TaWMn4 in F-43m / r2SCAN / interband ε2 (3 eV): 22 / interband ε2 (5 eV): 13
chalcopyrite magnesium silicon diphosphide in I-42d, Mg vacancy (V(Mg)) / r2SCAN with HSE06 band edges / unpaired electrons (charge +4): 0.00 / unpaired electrons (charge +3): 1 / unpaired electrons (charge +2): 0.00 / unpaired electrons (charge 0): 0.00 / unpaired electrons (charge -1): 1 / unpaired electrons (charge -2): 0.00
cuprite red copper oxide / r2SCAN / electron effective mass: 0.95 electron masses; vs experiment: electron mass = 1 m_e
Ti2CuAl in P3m1 / HSE06 / density of states within about 0.4 eV of the Fermi level: 0.621 states/eV per atom
TmNi4In in F-43m / r2SCAN / shear modulus: 63.3 GPa / Young's modulus: 167 GPa / Poisson ratio: 0.32 / density: 10.3 g/cm³ / hydrostatic bulk modulus: 154 GPa / universal anisotropy index: 0.19
YNiIn2 in Cmcm / optB86b-vdW / density of states within about 0.4 eV of the Fermi level: 0.496 states/eV per atom
tetragonal strontium titanium trioxide in I4/mcm, -1% uniaxial strain along [100] / rigid-ion Morse (force field) / volume: 12 Å³ per atom; vs experiment: unstrained SrTiO3 (I4/mcm): volume = 11.84 Å³/atom (diffraction)
Y3CBi in P4/mbm / r2SCAN / wavelength (dip in reflectance): 500 nm / reflectance (dip in reflectance): 29 %
C6H12Ga4O18P6 in P-1 / r2SCAN+rVV10 / elastic constant (C45): 6.0 GPa / elastic constant (C46): 2.9 GPa / elastic constant (C56): -5.3 GPa
TiO(SO4)·H2O(010) surface in P212121, terminated by O over Ti, O, O, O, OSH2, O, O, OSH2, O, O, O, Ti, O, O, Ti, O, O, O and OSH2, from the bulk band edges / HSE06 / surface ionization energy: 9.7 eV
chalcopyrite CdSnSb2(101) surface, terminated by half a plane of Cd over Sb and Cd / r2SCAN+rVV10 / work function: 4.0 eV
Co3Al in Fm-3m / PBEsol / current weighted mean free path at 300 K: 17 nm / currents spin polarisation towards the majority: 87 %